Task: estimate the r2SCAN+rVV10 with HSE06 band edges result for a monoclinic TaTe2 (20-1)/ReO3-type ScF3 (110) Schottky contact (remark: this method failed a lab check: a barrier's change between two metals on one substrate).
Answer: barrier height Φ_Bn 0.826 eV and barrier height Φ_Bp 7.97 eV

Task: estimate the r²SCAN result for the S 2p core level of CuAu-ordered CuInS2 (P-4m2, no. 115) (reference: 2H-TaS2, in space group 194).
Answer: binding energy relative to the valence band maximum 162.09 eV, core-level shift 1.28 eV, initial-state contribution to the binding energy shift 0.91 eV and core-hole screening contribution to the binding energy shift 0.37 eV

Q: What does r2SCAN+U shifted to the HSE06 gap give for BiMnO(PO4) (P-1, no. 2)?
A: The energy at which direct absorption first reaches 1 per micrometre is 4.24 eV, the calculated offset of the absorption onset above the band gap is 0.15 eV, the energy at which direct absorption first reaches 10 per micrometre is 5.35 eV, the linear absorption coefficient (direct transitions, 589 nm) is 0.00 per μm and the ideal PCE at 0.5 μm absorber thickness (direct transitions only) is 0.0 %.

Q: What does r²SCAN give for HfZr2Ga2 (P4/mbm, no. 127)?
A: The Ga–Ga nearest-neighbor distance is 2.55 Å, the NN Zr–Ga separation is 2.78 Å and the NN Hf–Ga separation is 2.87 Å.

Q: What does r²SCAN give for V3Rh2Ir (Cmmm, no. 65)?
A: The resistivity × MFP, worst axis is 11.8 ×10⁻¹⁶ Ω m².

Task: estimate the TASK result for BeAg2SiTe3S (P1, no. 1).
Answer: hole effective mass (harmonic mean over directions) 0.298 mₑ

Task: estimate the r²SCAN result for Ti3ZnN (Cmcm, no. 63).
Answer: resistivity × MFP, worst axis 49.5 ×10⁻¹⁶ Ω m²

Q: What does r²SCAN give for CoNiAs (Amm2, no. 38)?
A: The largest site-resolved magnetic moment is 1.39 Bohr magnetons, the volume magnetization μ_0M is 0.00 T, the magnitude of the spin polarisation P at the Fermi energy is 0.00 % and the energy of the lowest non-ferromagnetic order relative to the ferromagnetic state is -96 meV per magnetic atom.

Task: estimate the r2SCAN+rVV10 result for Ru2Ag3As5 (Cmc21, no. 36).
Answer: formation enthalpy -0.15 eV per atom

Q: What does MACE-MPA-0 (machine-learned potential) give for AlScCu2O2Te2 (P4mm, no. 99) (remark: doubtful: the cell is unstable against strain in DFT)?
A: The elastic modulus C11 is 132.1 GPa, the elastic modulus C12 is 43.04 GPa, the elastic modulus C13 is 13.17 GPa, the elastic modulus C33 is 52.47 GPa and the elastic modulus C44 is -36.29 GPa.

Task: estimate the r2SCAN+rVV10 result for Sr3AlBi3 (Cmce, no. 64).
Answer: shear modulus G 18.7 GPa, Young's modulus of elasticity 47.5 GPa, Poisson's ratio 0.27, calculated density 6.07 g/cm3, bulk modulus 34.6 GPa and universal anisotropy factor A_U 0.18

Experimentally, NdScO3 (Pnma) has a refractive index of 2.15 (film, ellipsometry at 400 nm).
Q: What does r2SCAN shifted to the HSE06 gap give for perovskite NdScO3?
A: The refractive index n (λ → ∞) is 2.03, the high-frequency dielectric constant ε_∞ is 4.13, the index of refraction n for 589 nm light is 2.07, the long-wavelength birefringence is 0.047, the double refraction for 589 nm light is 0.050 and the Abbe no. is 43.

Q: What does r²SCAN give for a disordered solid solution of Zr0.25Y0.75B12 (Fm-3m, no. 225)?
A: The average Zr–B nearest-neighbor distance is 2.76 Å and the average Y–B nearest-neighbor distance is 2.78 Å.

Task: estimate the r²SCAN result for V2FeNi (P4/mmm, no. 123).
Answer: lightness in the CIE L*a*b* color space 78, CIELAB a* 1, b* value 2 and C* value in CIELAB color space 2

Q: What does mBEEF give for CsAsS3 (Immm, no. 71)?
A: The calculated min. direct gap is 1.952 eV.

Q: What does r²SCAN give for Ta6IrSb (Pm-3, no. 200)?
A: The reflectivity at 450 nm is 56 %, the reflectivity at 550 nm is 63 %, the reflectivity at 633 nm is 65 % and the reflectivity at 650 nm is 64 %.

Q: What does HSE give for CaCuSi2 (P21/m, no. 11)?
A: The calculated bandgap energy is 0.00 eV.

Q: What does SevenNet-0 (machine-learned potential) give for WV2C2 (R-3m)?
A: The minimum optical phonon frequency ω_min at the Γ point (imaginary modes negative) is 104.9 cm⁻¹.

Q: What does r2SCAN+rVV10 give for Mg2FeO3(OH)2 (P63/mmc, no. 194)?
A: The net spin moment is 0.00 μ_B/atom.

Task: estimate the SevenNet-0 (machine-learned potential) result for Fe6Co4PdNi (P4mm, no. 99) (remark: doubtful: it relaxed to a cell whose proportions differ from the given one's by over 8%).
Answer: formation enthalpy -0.04 eV per atom

Q: What does LDA give for Eu2O2(SO4) (C2/c, no. 15)?
A: The spin contribution to the Eu magnetic moment is 5.96 Bohr magnetons and the spin contribution to the O magnetic moment is 0.20 Bohr magnetons.

Q: What does HSE12s give for Pt2CuAl2 (P3m1, no. 156) (in the unit cell of Ni2CuAl2)?
A: The calculated bandgap energy is 0.00 eV.

Task: estimate the HSE result for Er2NiH6 (I4/mmm, no. 139) (remark: 4f levels left out).
Answer: calculated bandgap energy 0.00 eV

Q: What does HISS give for Ba2GaNbO6 (Fm-3m, no. 225) ((111) biaxial strain, ε = +1.5%)?
A: The calculated min. direct gap is 5.408 eV.